Se at the As position (Se_As) in Ca5Ga2As6 (space group Pbam) (site multiplicity 4, Wyckoff letter h, frac. coords 0.16 0.1 0.5) was studied in r²SCAN with HSE06 band edges, where its zero-phonon line (ZPL) for hole capture at q = 0 equals 0.52 eV, its d_FC (hole capture, initial charge state 0) equals 0.41 eV, its ⟨ħω⟩ (h⁺ capture, initial q = 0) equals 20 meV, its lower bound on the electron–phonon coupling strength (Huang–Rhys S) for hole capture at defect charge 0 equals 20.8 and its ΔE_b (classical, nonradiative hole capture, q = 0) equals 0.01 eV.

LaMoN3 (space group Pmc21) (under uniaxial strain of -0.8% in the [010] direction) was studied in r2SCAN meta-GGA, where its frequency of the lowest Γ-point optical mode (negative values denote imaginary frequencies) equals 20.14 cm^-1, its average electronic part of the relative permittivity equals 11.33 and its n_avg (long-wavelength limit, mean over directions) equals 3.366.

The (110) surface of MgPd2Sn (space group Fm-3m) (slab: large) was studied in RPBE, where its H adsorption energy (RPBE) equals -0.11 eV, its CO adsorption energy using the revised PBE functional of Hammer, Hansen and Nørskov equals -0.53 eV and its ΔE(*H) − ΔE(*CO) (GGA-RPBE) equals 0.42 eV.

Within r²SCAN+rVV10, matlockite-type barium fluoroiodide is found to have a V/N of 28.5 Å³/atom. In experiments on BaIF (P4/nmm), the volume is 28.74 Å³/atom (diffraction).

Cs2LiPuCl6 (space group Fm-3m) was studied in r²SCAN+U, where its VBM-referenced center of mass of the occupied Cl 3p partial DOS equals -2.68 eV.

Ca4Fe14O25 (space group R32) was studied in r²SCANh, where its formation enthalpy equals -2.10 eV atom⁻¹.

Within r2SCAN meta-GGA, Cr2MnNi9 (space group P4/mmm) is found to have a magnetisation μ_0M of 1.11 T and a spin polarization ratio at the Fermi level of 28 %.

Within r2SCAN meta-GGA, Ca3Pd7Zn2 (space group R-3m) is found to have a plasma frequency of 3.4 eV, an rms Fermi velocity of 0.50 ×10⁶ m/s, a logarithmic moment ω_ln of the Eliashberg function of 12 meV, a λ-weighted rms phonon frequency √⟨ω²⟩ of 15 meV, an electron-phonon coupling constant λ times mean square phonon energy of 39 meV² and a phonon energy at which the cumulative electron-phonon coupling λ(ω) reaches half its total of 12 meV.

Within r2SCAN meta-GGA, MgPd4Ga3 (space group R3) is found to have a N(E_F) of 0.40 per eV per atom.

Within r²SCAN+U, K2CrF6 (space group P63mc) is found to have an average net Bader charge per K atom of 0.91 e, an average net Bader charge per Cr atom of 2.31 e and an average net Bader charge per F atom of -0.69 e.

Within HSE06 hybrid DFT, SmCrO4 (samarium chromate(V)) (space group I4122) is found to have an ε_∞ of 4.02, an index of refraction of 2.00, a birefringence Δn of 0.213, a reflectivity below the band gap of 0.112 and an electronic contribution to the polarizability of 9.97 Å³ per formula unit.

Within r2SCAN meta-GGA, ZnAl2S4 (zinc thioaluminate) (space group I-42m) is found to have an average net Bader charge per Zn atom of 0.96 e, an average net Bader charge per Al atom of 2.34 e and an average net Bader charge per S atom of -1.41 e.

Ba2YbSbO6 (space group Fm-3m) was studied in r2SCAN meta-GGA, where its energy above the ground-state hull equals 0.0 meV/atom, its cohesive energy equals 5.42 eV atom⁻¹, its calculated density equals 7.51 g/cm³ and its spin-orbit-corrected formation energy per atom equals -2.859 eV atom⁻¹.

Within r²SCAN+U, GeV2O6 (space group P-1) (temperature: 300 K) is found to have a median speed of the phonons responsible for heat conduction along the hardest heat-flow direction of 2.4 km/s and a median heat-carrier lifetime in the least thermally conductive direction of 7.7 ps.

Within r²SCAN+U, with HSE06's ε∞, FeB2O4 (space group I-4) is found to have a highest Γ-point phonon frequency including LO–TO splitting of 1185 cm^-1 and a Reststrahlen band width (Re ε < 0) within 770–1250 cm⁻¹ of 193 cm^-1.

Cd5ZnSTe5 (space group P3m1) was studied in PET-OMat-S+D3(BJ) (machine-learned potential), where its V/N equals 31.9 Å³/atom.

Within r²SCAN+rVV10, F-43m InSb(100) on F-43m CdTe(100), fit 2 is found to have a shortest cross-interface distance d_min of 2.76 Å.

BaReH9 (barium nonahydridorhenate) (space group Cmcm) was studied in r2SCAN meta-GGA, where its ε_s equals 10.7.

Within r2SCAN meta-GGA, the (001) facet of SrAl2SiO3N2 (space group P212121) is found to have an E_vac − E_CBM (semilocal DFT) of 0.76 eV and a surface ionization potential (semilocal DFT) of 5.19 eV.

ScCu4Zn (space group F-43m) was studied in r2SCAN meta-GGA, where its elastic constant C11 equals 190 GPa, its elastic constant C12 equals 101 GPa and its elastic constant C44 equals 68.1 GPa.

Within Boltzmann equation in r²SCAN+rVV10, with Zn's mass set to 24.3, Mg2ZnP2 (space group P3m1) (temperature: 300, mass of: Zn, mass: 24.3) is found to have a share of κ_lat due to interband phonon tunnelling at 300 K (r2SCAN, Boltzmann equation, mass substitution on one element) of 9.76 %, a four-phonon scattering fraction for heat-carrying modes at 300 K from the Boltzmann transport equation with r2SCAN and an altered atomic mass for one element of 14.3 %, a phonon mean free path at 50% cumulative lattice thermal conductivity at 300 K (BTE, r2SCAN, one element's mass changed) of 13.3 nm, an a-axis lattice thermal conductivity κ_lat at 300 K with mass substitution on one element (r2SCAN, phonon BTE) of 3.24 W/(m·K), a r2SCAN lattice thermal conductivity κ_lat in the b direction at 300 K from the Boltzmann transport equation with one element's mass altered of 3.24 W/(m·K) and a c-axis lattice thermal conductivity at 300 K from the Boltzmann transport equation in r2SCAN with the atomic mass of one element altered of 1.98 W/(m·K).

CuCr4VSe8 (space group F-43m) was studied in r²SCAN with spin–orbit coupling, where its spin-only saturation magnetization μ₀M_s equals 0.56 T.

Within r2SCAN meta-GGA, SrCaHgPb (space group F-43m) is found to have an energy separation between the two highest valence bands of 0.59 eV.

Within r²SCAN+rVV10, EuGeS3 (space group P-1) is found to have a Pugh ratio (K/G) of 1.75, a v_l of 3.76 km/s, a transverse sound velocity of 2.14 km/s, an average sound velocity of 2.38 km/s, a Debye temp. of 244 K and a minimum lattice thermal conductivity of 0.53 W/(m·K).

Within r2SCAN meta-GGA, a single phosphorus impurity atom in Y5Ge3 (space group P63/mcm) (remark: it replaces Ge; with a chemical potential of -2.47 eV for the replaced atom) is found to have a solution energy E_sol (elemental solute reference) of -3.34 eV.

amorphous Ti49B31Ta20 was studied in r2SCAN meta-GGA (remark: a learned potential made the glass), where its mass density (ρ) equals 7.55 g/cm³.

CsCaBr3 (cesium calcium bromide) (space group I4/mcm) was studied in r²SCAN+rVV10, where its electron mass m* in the basal (ab) plane equals 0.51 m₀ and its electron effective mass along [001] equals 0.44 m₀.

KLiSrCl4 (space group P21/m) was studied in r²SCAN with spin–orbit coupling, where its valence-band spin splitting equals 0.00 meV, its valence-band spin-splitting coefficient α equals 0.00 eV Å, its spin splitting of the conduction band equals 0.00 meV and its spin-splitting coefficient α for conduction electrons equals 0.00 eV Å.

Within r2SCAN meta-GGA, a neutral Ta vacancy defect (Vac_Ta) in Ta5Ge3 (space group I4/mcm) (Wyckoff position 4c at (0, 0, 0), Ta-rich limit) is found to have a defect formation energy of 1.43 eV.

Within r2SCAN meta-GGA, Ca2In3Ge2 (space group Cmmm) is found to have an Im ε_inter at ħω = 0.5 eV of 75, an Im ε_inter at ħω = 0.75 eV of 58, an Im ε_inter at ħω = 1 eV of 34, an Im ε_inter at ħω = 1.25 eV of 27, an Im ε_inter at ħω = 1.5 eV of 22 and an Im ε_inter at ħω = 2 eV of 20.

Within HSE06+D3, Sr2Si (distrontium silicide) (space group Pnma) is found to have a calculated E_g (direct) of 0.70 eV, a calculated density of 3.61 g/cm³ and a decomposition energy ΔE_d (compound minus competing phases) of -41 meV/atom.

Within r2SCAN meta-GGA, BaTh(PO4)2 (space group C2/c) is found to have a root-mean-square displacement of Ba along one axis at 298 K of 0.119 Å, a root-mean-square displacement of Th along one axis at 298 K of 0.083 Å, a root-mean-square displacement of P along one axis at 298 K of 0.081 Å and a root-mean-square displacement of O along one axis at 298 K of 0.103 Å.